Simulation summary

Ni(111)/corundum-structured Al2O3(11−20) by r²SCAN+rVV10 (remark: this method failed a lab check: a work of adhesion's change between two substrates) → work of separation 1.53 J/m², work of adhesion (at most twice the metal's surface energy) 1.53 J/m², contact angle 112 degrees; vs observed: Ni on Al2O3: work of adhesion 0.65 J/m² (modified sessile drop)
ordered Cd0.5Zn0.5S (P-4m2, tetragonal), (112) slab, S-terminated, with CdZn beneath, from the bulk band edges by r2SCAN meta-GGA → surface electron affinity 4.31 eV
ordered BeSe0.5Te0.5 (I-42d, tetragonal) by DFT-LDA → lowest optical phonon at the zone centre (negative if imaginary) 111.5 cm⁻¹, mean electronic relative permittivity 6.983, long-wavelength refractive index (mean over directions) 2.643, birefringence (extraordinary less ordinary index) 0.005
Sc3Rh5Pd2P2 (I4/mmm, tetragonal) by r2SCAN meta-GGA → electrons per atom (filled shells, P 3p) 3.6, band centre from the Fermi level (filled shells, P 3p) -5.11 eV
SiPN3 (P21), element: P by an NMR calculation (GIPAW in PBEsol, calibrated on measured shifts) → mean shift of ³¹P -42 ppm
vertical SiH/Sb2Te3 heterostructure of monolayers by r²SCAN+rVV10 with HSE06 band edges (remark: this method failed a lab check: barrier for holes) → hole barrier from the lower sheet into the upper 0.387 eV
ilmenite-type MgGeO3 (R-3) by r2SCAN meta-GGA → computed band gap 4.86 eV; vs observed: MgGeO3 (Pbca): optical gap 5.68 eV (polycrystal, 295 K, diffuse reflectance)
Hf2AuC (R3m, rhombohedral) by r2SCAN meta-GGA → density of states within about 0.2 eV of the Fermi level 0.881 states/eV per atom, mean Fermi velocity 2.875 10⁵ m/s, Drude plasma energy (mean over directions) 4.332 eV, Drude plasma energy (in the basal plane) 4.870 eV, Drude plasma energy (along c) 2.977 eV, resistivity times mean free path, ρλ (mean over directions) 9.959 10⁻¹⁶ Ω m²
NaTlCaS2 (C2/m, monoclinic) by r²SCAN+SOC → hole mass (harmonic mean over directions) 0.827 m_e
KPb2CeSe4 (P2/m, monoclinic) by r²SCAN+rVV10 → computed least direct gap 0.99 eV
Mg2ZnSe2S (Cmc2_1, orthorhombic), evaluated at temperature T = 300 K by r2SCAN meta-GGA → lattice thermal conductivity within one 100 nm grain (a) 4.5 W/(m K), lattice thermal conductivity within one 100 nm grain (b) 4.8 W/(m K), lattice thermal conductivity within one 100 nm grain (c) 5.4 W/(m K)
BaTiCuAs2 (I-4m2, tetragonal) by r2SCAN meta-GGA → shear modulus 33.1 GPa, Young's modulus 84.2 GPa, Poisson ratio 0.27, density 5.86 g/cm³, hydrostatic bulk modulus 61.5 GPa, universal anisotropy index 0.17
MgIr3B4 (Cmcm, orthorhombic), Ir-193 Moessbauer spectrometry by r2SCAN meta-GGA → mean isomer shift against Ir metal -0.04 mm/s
Li2O (Fm-3m), (110) surface, ending in half a plane of Li2O over Li2O, from the bulk band edges by HSE06 hybrid DFT → surface electron affinity -0.96 eV
CaSiP2 (I-42d, tetragonal) by r2SCAN meta-GGA → field gradient Vzz (P) 5.31 ×10²¹ V/m², field gradient's asymmetry (P) 0.58
FeGeO3 clinopyroxene, evaluated at temperature T = 300 K by r²SCAN+U → cubic forces at classical thermal displacements percent of harmonic 15, four phonon percent of heat carrying phonons scattering 4, tunnelling percent of conductivity 6
TaON (I4_1md, tetragonal), valence-band holes by HSE06 + spin-orbit coupling → Seebeck coefficient at 300 K (doping 1e+18 per cm³) 495 μV/K, Seebeck coefficient at 300 K (doping 1e+19 per cm³) 299 μV/K, Seebeck coefficient at 300 K (doping 1e+20 per cm³) 124 μV/K, Seebeck coefficient at 300 K (doping 1e+21 per cm³) 35 μV/K
YPtCuSn2 (I-4m2, tetragonal) by r2SCAN meta-GGA → mean Bader basin volume (Y) 17.9 Å³, mean Bader basin volume (Pt) 25.4 Å³, mean Bader basin volume (Cu) 15.7 Å³, mean Bader basin volume (Sn) 23.8 Å³
WSeS (P-3m1, trigonal) by r²SCAN+rVV10 → bulk modulus 56 GPa
Zr4Ga3 (P6/mmm, hexagonal) by r2SCAN meta-GGA → absorption of a small sphere in water (400 to 700 nm) 13 μm²/μm³, absorption of a small sphere in water (700 to 1350 nm) 4.5 μm²/μm³
ordered NbSnTe2.5S0.5Se (Cm, monoclinic) by PET-OMat-S (machine-learned potential) (remark: doubtful: it includes the strain energy of another functional's geometry) → formation energy -0.36 eV/atom
LaCo6Sn4 (P-6m2, hexagonal) by r2SCAN meta-GGA → net spin moment (with spin-orbit coupling) 8.93 μB per formula unit
CrFe2Pt9 (P4/mmm, tetragonal) by r²SCAN + spin-orbit coupling → magnetic anisotropy constant 3.19 MJ/m³, magnetic anisotropy energy 1.2 meV per magnetic atom
H4NF (P-43m, cubic), shear strain of +4.5% between the [110] and [001] directions by HSE06 hybrid DFT → mean distance to the nearest neighbour 1.149 Å, shortest distance from N to its first shell of neighbours 1.029 Å, longest distance from N to its first shell of neighbours 1.039 Å